Calculated properties

Crystal & Symmetry & Case & Method & Volume per atom [Å^3/atom] & observed \\
\hline
GeAsSe & P-3m1 & - & r2SCAN+D4 & 24.4 & GeAsSe (Pnna): volume = 24.94 Å³/atom (diffraction) \\
C8H24AuIP2 & Cmcm & - & r2SCAN+rVV10 & 11.4 & - \\
Ta3CoAl2C & Fd-3m & - & r2SCAN & 13.7 & - \\
TaTiRu2 intermetallic & Pmma, orthorhombic & +0.5% equibiaxial strain in (010) & PET-MAD-S 1.6 (machine-learned potential) & 15.5 & - \\
cubic antiperovskite Ba3SnO & - & - & LDA & 30.3 & volume = 32.34 Å³/atom (diffraction) \\
magnesium cadmium zinc sulfide Mg4CdZnS6 & P2/m, monoclinic & 8 GPa & SevenNet-l3i5 (machine-learned potential) & 16.6 & - \\
niobium vanadium selenide Nb2VSe6 & P-1, triclinic & - & r2SCAN+rVV10 & 22.8 & - \\
bismuth gallium oxide BiGaO3 & Pm, monoclinic & - & r2SCAN & 13.0 & - \\